Sr2HgO2Cl2 (C2/m) was studied in r²SCAN, where its volume equals 22.1 Å3/atom.

Within HSE, HgMnSSe (Cm) (remark: not the ground state) is found to have an E_f of -0.69 eV per atom.

a film of Y2O3(110) on SiC(110) (F-43m) was studied in r2SCAN+rVV10 with HSE06 band edges, where its valence band offset ΔEv (positive if lower in SiC) equals -2.16 eV and its conduction band offset ΔEc (positive if lower in SiC) equals 1.30 eV.

Ca2NiCuSn4 (Amm2) was studied in r²SCAN, where its Ca 3d partial density of states at the Fermi level per eV per Ca atom equals 0.26, its Ni 3d partial density of states at the Fermi level per eV per Ni atom equals 0.44, its Cu 3d partial density of states at the Fermi level per eV per Cu atom equals 0.12, its Sn 5s partial density of states at the Fermi level per eV per Sn atom equals 0.048 and its Sn 5p partial density of states at the Fermi level per eV per Sn atom equals 0.34.

Within ωB97X, 1T-HfSe2 (P-3m1) is found to have a calculated minimum direct energy gap of 6.529 eV. In experiments on HfSe2 (P-3m1), the smallest direct gap is 2.02 eV (1T, reflectivity).

Within PET-OMat-S (machine-learned potential), C38-type MnAlGe (at 15 GPa) is found to have a lowest optical-branch frequency at the BZ center (negative for an imaginary mode) of 140.0 cm^-1.

Within TM, L11 PtCu (at 6 GPa) is found to have an average DOS within approximately ±0.2 eV of the Fermi level of 0.408 states/eV per atom and an average electron speed at the Fermi level of 7.668 10⁵ m/s.

F replacing O in ceria (CeO2) was studied in DD-RSH-CAM (remark: further charges may be stable), where its 300 K emission peak width (FWHM) for capture of a VBM hole by the 0 charge state equals 0.66 eV.

Within r²SCAN, BaGa2Se4 (Cccm) is found to have a lattice dilation term of the bandgap temperature coefficient at room temperature of 0.06 meV/K, an implicit (lattice dilation) part of the zero-point bandgap correction of 4 meV and a thermal expansion contribution to the band gap renormalization at room temperature (including zero-point expansion) of 19 meV.

La2PtZnIn (P21/m) was studied in r²SCAN, where its lightness (L*) equals 79, its CIELAB a* equals -3, its color parameter b* equals 7 and its chroma in the CIE L*a*b* colour space equals 7.

Within r²SCAN, Nb2N3 (Pnma) is found to have a volume of 10.0 Å3/atom.

Within r²SCAN, CaLa2MgCo (P4/mmm) is found to have a modulus of rigidity (G) of 19.5 GPa, a Young's modulus (Y) of 49.8 GPa, a Poisson's ratio σ of 0.28, a ρ_calc of 4.39 g/cm^3, a bulk modulus B of 37.5 GPa and a universal elastic anisotropy index of 0.12.

Within r²SCAN, InPS4 (I-4) (at 300 K) is found to have an intragrain lattice thermal conductivity along a for a grain size of 100 nm of 2.2 W/(m·K), an intragranular κ_lat along the b axis (grain size 100 nm) of 2.2 W/(m·K) and a lattice contribution to the thermal conductivity along c within one grain of size 100 nm of 2.8 W/(m·K).

KYCu2O4 (P4/mmm) was studied in r²SCAN, where its electron eff. mass (ab plane) equals 0.57 m0 and its electron mass parallel to the c-axis equals 14 m0.

Within LDA, Ti5Pd (Cmmm) (+3% uniaxial strain along [100]) is found to have an average DOS within approximately ±0.2 eV of the Fermi level of 1.540 states/eV per atom, an energy difference ΔE with respect to the unstrained lattice of 3.052 meV per atom and a stress along the uniaxial loading direction (positive for tension) of 1.884 GPa.

Tb2CTe (P63/mmc) was studied in r²SCAN, where its volume equals 22.7 Å3/atom.